Compound	Space group	System	experiment	Functional	Remark	Result
MgAg2GeTe4	I-42m, no. 121	cell parameters taken from K2MgGeTe4	-	HISS	-	calculated direct gap Eg,dir 1.053 eV
Cs2SiS3	C2/m, no. 12	uniaxial [010] strain of -2.25%	-	LDA	-	calculated direct gap Eg,dir 2.797 eV
gurimite (V2Ba3O8)	-	-	optical gap = 3.57 eV (powder, diffuse reflectance edge)	r²SCANh	-	calculated direct gap Eg,dir 5.323 eV
wurtzite ZnSe	P63mc, no. 186	under 4 GPa	ZnSe (wurtzite, P63mc) at ambient pressure: band gap = 2.8 eV	PBE0	-	calculated direct gap Eg,dir 3.238 eV
GaInNa2H4	Amm2, no. 38	uniaxial [001] strain of +2.4%	-	DSH	-	calculated direct gap Eg,dir 1.848 eV
Tl4HgS2	P-1, no. 2	(100)-oriented surface, 3.9 Å slab	-	vdW-DF-C09	-	calculated direct gap Eg,dir 1.258 eV
CaH2	P42/mnm, no. 136	-	-	LDA	-	calculated direct gap Eg,dir 2.339 eV
Rb3SF	Pm-3m, no. 221	-	-	HSE06	-	calculated direct gap Eg,dir 3.013 eV; median ħω of optical transitions 7.020 eV
Ba2PbAsBi	Cmc21	on the lattice of Ba2HgAsBi	-	PBEsol	doubtful: the gap is so narrow that the bands may be crossed or inverted	calculated direct gap Eg,dir 0.398 eV
chalcopyrite InCuS2	-	(100) plane strained biaxially by -1%	unstrained InCuS2 (chalcopyrite, I-42d): band gap = 1.5 eV	r2SCAN	-	calculated direct gap Eg,dir 0.363 eV
KB3S5	P1, no. 1	-	-	DD-PBE0	-	calculated direct gap Eg,dir 4.417 eV
CsK2AsO4	I-42m	-	-	HSE06	-	calculated direct gap Eg,dir 5.236 eV; hole effective mass (harmonic mean over directions) 3.780 m₀
Al2In3P3As2	R3m, no. 160	(0001) plane strained biaxially by -1.2%	-	HSE06	-	calculated direct gap Eg,dir 1.531 eV
Al4In3As7	R3m, no. 160	-	-	PBEsol	-	calculated direct gap Eg,dir 0.621 eV
CoLiC4O4	P-43m, no. 215	-	-	r2SCAN	-	calculated direct gap Eg,dir 4.388 eV
In2Al2STe3	P3m1	-	-	HLE17	-	calculated direct gap Eg,dir 0.979 eV